[r2SCAN] VAl0.75Pt2.25 (space group I4/mmm, no. 139), random-alloy phase: enthalpy of formation = -0.66 eV per atom
[r2SCAN+U] FeCuY2O6(11-3) slab (space group P21/c, no. 14), O-terminated, with 3 O beneath: specific surface energy = 1.38 J m⁻²
[r2SCAN+U+rVV10] Fe3LiCl9 (space group Cc, no. 9): Li-site Vzz = -0.061 ×10²¹ V/m², EFG asymmetry (Li) = 0.60, Li quadrupolar coupling constant CQ (absolute value) = 0.059 MHz, frequency of the uppermost Li NQR line = 0.031 MHz
[r2SCAN] PtS (space group P42/m), (001) surface, ending in half a plane of Pt over 2 S: specific surface energy = 1.38 J m⁻²
[r2SCAN] In2Pd9Ti (space group P4/mmm, no. 123): Ti 3d orbital occupancy per atom = 2.6, DOS-weighted average of E − EF over occupied Ti 3d states = -2.46 eV, Pd 4d orbital occupancy per atom = 9.3, DOS-weighted average of E − EF over occupied Pd 4d states = -2.69 eV, In 5s orbital occupancy per atom = 1.2, DOS-weighted average of E − EF over occupied In 5s states = -5.77 eV
[r2SCAN] Ga6AgPd2 (space group C2/m, no. 12): G = 25.3 GPa, Young's modulus = 68.8 GPa, ν = 0.36, calculated density = 8.12 g/cc, bulk modulus −V(∂P/∂V) = 69.7 GPa, AU = 5.8
[r2SCAN+rVV10] NbFr2Br4Cl2 (space group I4/mmm, no. 139): E_hull = 0.0 meV atom⁻¹, calculated density = 5.02 g/cc, formation energy E_f calculated with spin–orbit coupling (SOC) = -1.719 eV per atom
[r2SCAN+SOC] CuCo2FeN (space group P4/mmm, no. 123): mL(Cu) with spins along the c direction = 0.006 Bohr magnetons, mL(N) with spins along the c direction = 0.003 Bohr magnetons, local orbital moment on Co for spin quantisation along the a axis = 0.061 Bohr magnetons
[r2SCAN+U] CaMn2O4 (space group Pbcm): max. atomic-sphere spin moment ms = 3.30 Bohr magnetons, energy of the most stable non-altermagnetic spin configuration with respect to the most stable altermagnetic one = -26 meV per magnetic atom [lab value: ordered moment 3.6 μB (orthorhombic, for Mn, 4.2 K)]
[r2SCAN+rVV10 with HSE06 band edges] BiTeI (space group P21/m), interstitial Bi, in equilibrium with the phases into which the crystal would decompose (remark: further charges may be stable; From another starting structure this defect rearranged the whole cell, so a lower form exists, its energies are upper limits, and its levels may be wrong): defect formation energy at mid-gap = 1.21 eV
[r2SCAN] Sn6Mn6Hf (space group P6/mmm, no. 191): max. atomic-sphere spin moment ms = 3.59 Bohr magnetons, energy of the most stable non-altermagnetic spin configuration with respect to the most stable altermagnetic one = -131 meV per magnetic atom [lab value: ordered moment 2.18 μB (powder, for Mn, 2 K, neutron diffraction)]
[r2SCAN+rVV10] LiAsF6·3H2O (space group P63mc): O 2p orbital occupancy per atom = 5.0, centre of gravity of the occupied O 2p states with respect to the top of the valence band = -2.97 eV, F 2p orbital occupancy per atom = 5.5, centre of gravity of the occupied F 2p states with respect to the top of the valence band = -3.45 eV